DFT results

With DFT-LDA, we obtain for an Al(Fe) center (15-fold site) in xifengite (Fe5Si3) (substitution level 1/20) (remark: doubtful: it includes the strain energy of another functional's geometry) an energy of substitution of -0.2 eV.
With r2SCAN with HSE06 band edges, we obtain for a V(Al) center in Al2AsP [P-4m2] (in the growth environment that most promotes this defect) (remark: further charges may be stable) a ΔEf(q = -3) with the Fermi energy at the VBM of 7.63 eV.
Calculations on tetragonal barium ditelluride (101) on orthorhombic molybdenum trioxide (100) with r2SCAN+rVV10 with HSE06 band edges yield a valence band offset (BaTe2 relative to MoO3) of 2.82 eV and a conduction band offset (BaTe2 relative to MoO3) of 0.70 eV.
With r2SCAN+rVV10, we obtain for Ba4Ir2CuZn [P-6m2] (remark: metallic, and in good metals electrons carry most of the heat) a B/G of 3.75, a vl of 2.27 km/s, a transverse speed of sound of 1.01 km/s, a mean sound velocity vm of 1.14 km/s, a Debye temperature of 103 K and a κL,min of 0.22 W/m·K.
Calculations on Sr4MnAs4 [P42/nmc] with r2SCAN+rVV10 yield a Vzz at the Sr nucleus of 2.44 ×10²¹ V/m², a Sr quadrupolar asymmetry parameter ηQ of 0.02, an absolute value of eQV_zz/h at the strontium nucleus of 18.0 MHz, a highest Sr NQR frequency of 3.00 MHz, a Vzz at the Mn nucleus of 1.47 ×10²¹ V/m² and a Mn quadrupolar asymmetry parameter ηQ of 0.00.
Calculations on a Pt(Au) center in Sr8RhAu2 [C2/m] (substitution level 1/6) with OFR2 yield a density of states within about 0.4 eV of the Fermi energy of 0.680 states/eV per atom.
With DFT (PBEsol), we obtain for MgZn4Se3Te2 [R3m] a wavenumber of the lowest-lying optical phonon at the Brillouin zone centre (negative if imaginary) of 25.66 cm-1.
Calculations on As vacancy in chalcopyrite CdSiAs2 [I-42d] with r2SCAN with HSE06 band edges yield a photoluminescence linewidth at room temperature for recombination of a conduction-band electron with the defect in charge state 0 of 0.23 eV.
With G0W0 and the Wannier-Mott model, for the lowest exciton, which may be dark or indirect, we obtain for BaZnOS [Cmcm] (structure relaxed at the r²SCAN level) (remark: estimated for the indirect exciton, with the direct one at 4.07 eV, and with the binding by the Wannier–Mott model) a calculated Eg (optical) of 3.86 eV. In experiments on it, the band gap is 3.9 eV (powder, diffuse reflectance).
With r2SCAN+U and PBEsol+U, we obtain for AgMgNiF6 [C2/c] a frequency of the strongest IR mode of 414 cm-1, an IIR of the strongest band of 503 km/mol, a total IR intensity of 2288 km/mol and a largest ωLO among the polar modes of 546 cm-1.
With AM05, we obtain for K2Si2O5 [Cc] an a-axis length of 16.748 angstrom, a cell parameter along the b axis of 11.325 angstrom, a unit-cell parameter c of 10.066 angstrom and a crystallographic angle β of 116.80 degrees.
Calculations on CuSiO3 [Pmma] with r2SCAN+rVV10 yield a Vzz at the Cu nucleus of -9.97 ×10²¹ V/m², a Cu quadrupolar asymmetry parameter ηQ of 0.01, an absolute value of eQV_zz/h at the copper nucleus of 53.0 MHz, a highest Cu NQR frequency of 26.5 MHz, a Vzz at the Si nucleus of -2.11 ×10²¹ V/m² and a Si quadrupolar asymmetry parameter ηQ of 0.73.